[r2SCAN meta-GGA] Ba6Au3Bi in P21/m: shortest Ba–Au distance = 3.23 angstrom, shortest Ba–Bi distance = 3.58 angstrom
[r2SCAN+rVV10] BaAg2SiTe2Se2 in C2: elastic stiffness constant C44 = 19.1 GPa, elastic stiffness constant C55 = 8.6 GPa, elastic stiffness constant C66 = 17.7 GPa, elastic stiffness constant C15 = 4.4 GPa, elastic stiffness constant C25 = -2.8 GPa, elastic stiffness constant C35 = -2.4 GPa
[r2SCAN + SOC] RuTe8Cl2 in C2/c: r²SCAN bandgap including SOC = 0.32 eV
[r2SCAN+U] Cr2TiO5 in Cmcm: formation energy from the elements = -2.68 eV per atom
[r2SCAN meta-GGA] La3Ni2Si4 in C2/m (remark: metallic, and in good metals electrons carry most of the heat): bulk/shear modulus ratio = 1.86, longitudinal sound velocity vL = 5.32 km s⁻¹, transverse sound velocity = 2.98 km s⁻¹, vm = 3.32 km s⁻¹, T_Debye = 358 K, minimum lattice thermal conductivity κ_min = 0.82 W/m-K
[DFT (PBEsol)] Ga2Al3As3Sb2 in Imm2, +1.5% biaxial strain in the (001) plane: wavenumber of the lowest-lying optical phonon at the Brillouin zone centre (negative if imaginary) = 50.08 cm-1
[r2SCAN+rVV10] C7H7N3O3 in Pmn2_1: volume = 9.5 Å³ per atom; vs experimental value: volume = 10.04 Å³/atom (100 K, diffraction)
[r2SCAN+rVV10] PaHCl2 in P6_3/mmc: site-projected magnetic moment of Pa = 1.16 Bohr magnetons, site-projected magnetic moment of H = 0.04 Bohr magnetons
[r2SCAN+rVV10] (201)-oriented In3SbSe3 surface in Pnma (remark: perhaps lowered by a distortion): γ_surf = 0.61 J/m^2
[r2SCAN+rVV10] WMoSeS3 in P3m1: percent change in lattice parameter a per 1% change in volume = 0.11, relative change in cell parameter c (%) for a relative volume change of 1% = 0.79
[r2SCAN meta-GGA] FeIr in Pnma: 3d-projected local density of states at the Fermi level per eV per iron atom = 0.64, 5d-projected local density of states at the Fermi level per eV per iridium atom = 0.70
[r2SCAN+rVV10] SnSe0.9Te0.1 in Pnma, substitutionally disordered alloy: mean nearest-neighbor Sn–Se bond distance = 2.77 angstrom, mean nearest-neighbor Sn–Te bond distance = 2.95 angstrom
[r2SCAN meta-GGA] Pd7SbTe2 in I4/mmm: maximum ρλ over the transport axes = 24.2 ×10⁻¹⁶ Ω m²
[r2SCAN meta-GGA] La3ONS2 in C2/m: distance to the convex hull = 4 meV atom⁻¹, E_coh = 6.27 eV per atom, crystal density = 5.24 g/cm³
[r2SCAN+rVV10] La5Te6 in C2/m: maximum ρλ over the transport axes = 30.2 ×10⁻¹⁶ Ω m²
[r2SCAN meta-GGA] Mg4BeSi10O25 in P2/c: ε_elec from r2SCAN = 2.23
[r2SCAN+rVV10] FrKTe2 in P-62m: principal EFG component Vzz at the Fr site = -2.75 ×10²¹ V/m², electric field gradient asymmetry η at the francium nucleus = 0.08, principal EFG component Vzz at the K site = -0.171 ×10²¹ V/m², electric field gradient asymmetry η at the potassium nucleus = 0.29, unsigned quadrupole coupling constant (QCC) of K = 0.249 MHz, highest nuclear quadrupole resonance frequency of potassium = 0.126 MHz
[r2SCAN+U] K2CoO3 in Cmcm: hole effective mass along c = 4.6 m_e, b-axis hole effective mass = 5.7 m_e
[r2SCAN+rVV10] amorphous GeSbSe (atomic ratio Ge:Sb:Se = 31:14:55) (remark: a learned potential made the glass): volumetric mass density = 4.88 g/cm³
[r2SCAN meta-GGA] SrLaAg3 in Cmcm: site-projected magnetic moment of La = 0.16 Bohr magnetons
[PET-MAD-S 1.6 (machine-learned potential)] Sc4Au4CuAg3 in I4mm: formation energy from the elements = -0.58 eV per atom
[r2SCAN meta-GGA] Y4Al4O11 in Pm: nb = 2.090, refractive index n for polarisation along θ = 35° from z, φ = 180° from x = 2.153, refractive index n for polarisation along θ = 55° from z, φ = 0° from x = 2.222
[DFT (PBEsol)] LaYCu2S4 in P-3m1: mh* (harmonic average over directions) = 0.686 m_e, elastic stiffness coefficient c11 = 69.64 GPa, elastic stiffness coefficient c12 = 34.42 GPa, elastic stiffness coefficient c13 = 52.67 GPa, elastic stiffness coefficient c33 = 147.6 GPa
[r2SCAN meta-GGA] AuSc4Se3 in P2/c: maximum ρλ over the transport axes = 40.5 ×10⁻¹⁶ Ω m²